[G0W0@r2SCAN] Ag2HgSiSe2S2 (C2): onset of fast impact ionization (II) by conduction electrons in one-shot GW = 6.57 eV, one-shot GW band gap adopted for the impact-ionization rate calculation = 1.30 eV, hole energy at the onset of rapid impact ionization from G₀W₀ = 4.7 eV, G0W0 quasiparticle lifetime of electrons 15 eV above the conduction band minimum = 0.70 fs
[G0W0@r2SCAN] 2H-molybdenum ditelluride (P63/mmc): onset of fast impact ionization (II) by conduction electrons in one-shot GW = 2.84 eV, one-shot GW band gap adopted for the impact-ionization rate calculation = 1.06 eV, hole energy at the onset of rapid impact ionization from G₀W₀ = 2.9 eV, G0W0 quasiparticle lifetime of electrons 15 eV above the conduction band minimum = 0.50 fs [experiment: band gap 0.88 eV (2H, 300 K, infrared measurement at ambient conditions)]